1. Ir2ZrSi [Pnma]: r²SCAN volumetric mass density 13.45 g/cm³, energy relative to the most stable decomposition products 45 meV per atom, cohesive energy of the solid 7.13 eV per atom, N(EF) 0.54 per eV per atom
2. Na2(SH)I [P2_1/m, No. 11]: r²SCAN energy above hull (E_hull) 0.0 meV per atom, cohesive energy of the solid 2.83 eV per atom, volumetric mass density 2.91 g/cm³, ΔHf (incl. SOC) -1.079 eV per atom
3. DyV2O6 [P-31m, No. 162]: PBEsol+DMFT largest persistent d-electron local moment in the paramagnet 0.458 μB, largest instantaneous d-shell magnetic moment 1.482 μB, quasiparticle mass enhancement 1.784
4. Cd2GeSe4 [I-42m], (101) surface, 15.7 Å film: GGA-PBEsol surface IP 5.8 eV
5. NaBaLaCl6 [P-31c, No. 163]: r2SCAN+rVV10 main component Vzz of the EFG tensor at Cl 2.59 ×10²¹ V/m², η of the EFG at Cl 0.95, magnitude of the Cl quadrupole coupling constant 5.11 MHz, max. NQR freq. (Cl) 2.92 MHz
6. LiY6Al3S14 [P3, No. 143], (2-1-11) slab: r2SCAN+rVV10 E_surf 0.9 J m⁻²
7. Fe3C-type Pt3Si, (100) slab, terminated by 2 Pt, with Si, 2 Pt and Si beneath: r²SCAN vertical relaxation of surface platinum (negative towards the centre of the slab) -0.24 Å
8. RbAuUTeSe2 [Cmcm, No. 63]: HSE calculated band gap Eg 1.4 eV
9. TiVCr4 [F-43m, No. 216], constrained to the TiTaCr4 lattice: HSE softest optical mode frequency at q = 0 (negative if unstable) 215.5 cm^-1
10. Li2In [Cmcm]: r²SCAN λe-ph 0.39, share of the total EPC constant due to the three lowest-frequency phonon branches 42 %, SC transition temperature (Tc) 0.19 K, anisotropic Tc 0.20 K, McMillan Tc 0.25 K, superconducting transition temperature from the Allen–Dynes formula 0.25 K
11. Na2Li2NiTeO6 [C2, No. 5]: r2SCAN+U shifted to the HSE06 gap direct absorption edge (α = 1 μm⁻¹) 5.05 eV, calculated E_onset − Eg 0.84 eV, direct absorption edge (α = 10 μm⁻¹) 5.55 eV, α_direct at λ = 589 nm 0.00 per μm, theoretical maximum power conversion efficiency of a 0.5 μm thick solar cell from direct absorption 0.0 %
12. C11H14O3 [P1]: r2SCAN+rVV10 shifted to the HSE06 gap direct absorption edge (α = 1 μm⁻¹) 5.70 eV, calculated E_onset − Eg 0.02 eV, direct absorption edge (α = 10 μm⁻¹) 5.72 eV, α_direct at λ = 589 nm 0.00 per μm, theoretical maximum power conversion efficiency of a 0.5 μm thick solar cell from direct absorption 0.0 %
13. Ga2Se3 [P6_122, No. 178]: r2SCAN+rVV10 bulk modulus 38 GPa; vs lab value: Ga2Se3 (Cc): bulk modulus 51 GPa (powder, high-pressure X-ray diffraction)
14. NiAs-type TiSe, manganese incorporated on the titanium sublattice, sublattice concentration 1/18: LDA (remark: doubtful: it includes the strain energy of another functional's geometry) energy of substitution 4.7 eV
15. CeSiO4 [I41/amd]: r²SCAN VB1–VB2 splitting 0.00 eV
16. Ta2TiW5 [Pmm2, No. 25]: r2SCAN+SOC volume per atom 17 Å^3/atom